Calculated properties

crystal, symmetry, case, theory, volume [A^3/atom], measured
LiNbO3-type MgSiO3, -, -, rigid-ion Morse (force field), 8.9, MgSiO3 (Pbca): volume 10.43 Å³/atom (diffraction)
Ag2CuTaTe4, "P-42m, tetragonal", -, r2SCAN+rVV10, 29.7, -
ZrTa2O7, "Pa-3, cubic", -, HSE06, 19.8, -
SrRh2Ga9, P6/mmm, -, r2SCAN, 18.5, -
Ta2NbRu, "Fm-3m, cubic", -, PBEsol, 16.3, -
VCrB2, "Amm2, orthorhombic", external pressure of 10 GPa, PET-MAD-S 1.6 (machine-learned potential), 8.3, -
La4RhLi2In, R-3m, -, r2SCAN, 27.5, -
NaSrSb, "P6_3/mmc, hexagonal", -, PET-MAD-S 1.6 (machine-learned potential), 31.7, -
KLi5H4At2, "C222, orthorhombic", -, PBEsol, 16.8, -
RbLiCaTe2, I-4m2, -, SCAN, 37.1, -
YCuSSe, "Cmm2, orthorhombic", -, r2SCAN, 21.9, -
Cr4Mn2Zn3N3, "C2/c, monoclinic", -, r2SCAN, 11.6, -
SrCa2Cu2Ge2, "R-3m, rhombohedral", -, r2SCAN, 23.5, -
hexagonal close-packed Ti, -, -, PBEsol, 16.7, volume 17.64 Å³/atom (diffraction)
InGa2Se4, P-42m, -1.2% biaxial strain in the (100) plane, r2SCAN, 27.8, -
PtAgZn2, Fm-3m, -, r2SCAN, 14.7, -